First-principles data

NaAg2ScBr6 (space group R3) was studied in r²SCAN+rVV10, where its volume equals 27 Å^3/atom.
ScTiP2 (space group R-3m) was studied in r2SCAN, where its density of electronic states at εF equals 0.54 per eV per atom.
Within r2SCAN, ZrGeO4 (space group I4_1/a) is found to have an average linear thermal expansion coefficient at 100 K of 1.4 ppm/K, an average linear thermal expansion coefficient at 200 K of 3.5 ppm/K, an average linear thermal expansion coefficient at 300 K of 4.8 ppm/K, an average linear thermal expansion coefficient at 400 K of 5.6 ppm/K, an average linear thermal expansion coefficient at 500 K of 6.0 ppm/K and an average linear thermal expansion coefficient at 700 K of 6.4 ppm/K.
Within r2SCAN, the (001) facet of SrCo2As2 (space group I4/mmm) (terminated by a half layer of Sr, with As beneath) is found to have a WF of 1.6 eV.
When GdAl2Si2 (P-3m1) is measured, the volume is 20.26 Å³/atom (diffraction). GdAl2Si2 (space group P-3m1) was studied in r2SCAN, where its volume equals 20 Å^3/atom.
Within r2SCAN, Pd2Al (space group Pnma) is found to have a Δa/a0 in percent at a ΔV/V0 of 1% of 0.42, a percent change in lattice parameter b per 1% change in volume of 0.24 and a linear strain along c (%) per 1% increase in volume of 0.34.
The (101) surface of Co2CuAl3 (space group P4/mmm) (5.4 Å film) was studied in r2SCAN (remark: doubtful: the cells may be in different spin or electronic states, so their differences needn't come from the stated change), where its magnetic moment equals 0.4 μ_B/atom.
Y2MgPt3Ga4 (space group P-4m2) was studied in r2SCAN, where its color coordinate L* equals 77, its CIELAB a* equals 5, its color parameter b* equals 9 and its C*ab equals 10.
Ca2HoUO6 (space group R3) was studied in r²SCAN+U, where its U–O nearest-neighbor distance equals 2.15 Å, its Ho–O nearest-neighbor distance equals 2.22 Å and its Ca–O nearest-neighbor distance equals 2.32 Å.
TaNbCu3Ru3 (space group P4mm) was studied in r2SCAN, where its E_f equals -0.1 eV atom⁻¹.
RhCu6 (space group R-3m) was studied in r2SCAN, where its R at λ = 450 nm equals 61 %, its R at λ = 550 nm equals 66 %, its R at λ = 633 nm equals 69 % and its R at λ = 650 nm equals 69 %.
Within r²SCAN+U, Cu2Ta4O11 (space group P1) is found to have an incompressibility of 195 GPa.
Within r2SCAN, the C_i defect in amorphous O71.43Ta28.57 (site-averaged) (remark: the same calculation in HSE06 failed its lab check; a learned potential made the glass) is found to have a charge-state transition level (2-/3-) referenced to the VBM of 3.41 eV, a charge-state transition level (3-/4-) referenced to the VBM of 2.73 eV, a charge-state transition level (4+/2+) referenced to the VBM of 2.20 eV, a charge-state transition level (2+/0) referenced to the VBM of 3.03 eV, a charge-state transition level (+/-) referenced to the VBM of 2.96 eV and a charge-state transition level (0/2-) referenced to the VBM of 3.00 eV.
La on Ca's site in Ca2ThSi8O20 (space group I422) (in the growth that favours it most) was studied in r²SCAN with HSE06 band edges (remark: further charges may be stable), where its energy of formation for net charge +1 with the electron chemical potential at the VBM equals -4.02 eV and its energy of formation for net charge -1 with the electron chemical potential at the VBM equals 8.80 eV.
Ti hopping between interstitial positions in GaN (q = +2, unpaired electrons: 2) was studied in HSE06 (remark: If the spin changes on the way, to 0 unpaired electrons, the barrier in r2SCAN could be as low as 1.26 eV; If the spin changes on the way, to 0 unpaired electrons, the barrier in HSE06 could be as low as 1.52 eV; this method missed its lab check), where its activation energy for migration in the (0 0 1) plane equals 2.09 eV.
Mg2YZn3 (space group P4/mmm) was studied in r2SCAN (remark: doubtful), where its near-Fermi-level density of states (DOS, window half-width ≈ 0.2 eV) equals 0.431 states/eV per atom.
Within r²SCAN+rVV10, HoI2Br (space group C2/m) is found to have an in-plane electron mass of 0.93 m₀, an electron DOS effective mass of 2.2 m₀, a NC (300 K) of 8e+19 per cm³, a ΔE to next CB of 0.05 eV, a hole effective mass mh* of 1.1 m₀ and an effective hole mass in the layer plane of 1.3 m₀.
Within r2SCAN, Li2Mg2Si4O11 (space group P-1) is found to have a conduction-band effective mass of 0.50 m₀.
HfMoAs4 (space group Cm) was studied in r2SCAN, where its C46 equals 15.6 GPa.
Pt5Ga (space group Cmmm) was studied in r2SCAN, where its ε′(633 nm) equals -11 and its absorptive part ε2 of the complex permittivity for 633 nm light equals 33.
Within r²SCAN+U, the (100) facet of trirutile Fe2TeO6 (terminated by 3 O, with Fe2Te beneath, from the bulk band edges) is found to have a surface ionization energy of 8.3 eV.
Within r2SCAN, CaNi2Ga2 (space group I4/mmm) is found to have a principal EFG component Vzz at the Ca site of -1.22 ×10²¹ V/m², an EFG asymmetry (Ca) of 0.00, a Ca NQCC (absolute value) of 1.21 MHz, a highest pure quadrupole resonance frequency of calcium of 0.258 MHz, a principal EFG component Vzz at the Ni site of -2.12 ×10²¹ V/m² and an EFG asymmetry (Ni) of 0.00.
MgCdMnF6 (space group P-31c) was studied in r²SCAN+U, where its electron DOS effective mass equals 0.54 m₀, its NC (300 K) equals 1e+19 per cm³, its splitting between the lowest CB and the next like-spin CB equals 1.49 eV, its mh* (DOS) equals 33 m₀, its Nv at 300 K equals 4.7e+21 per cm³ and its spacing between the uppermost valence band and the next one of like spin equals 0.00 eV.
Within r2SCAN, the (110) surface of Mn3Co20B6 (space group Fm-3m) (ending in Co over 4 Co) is found to have a WF of 4.7 eV.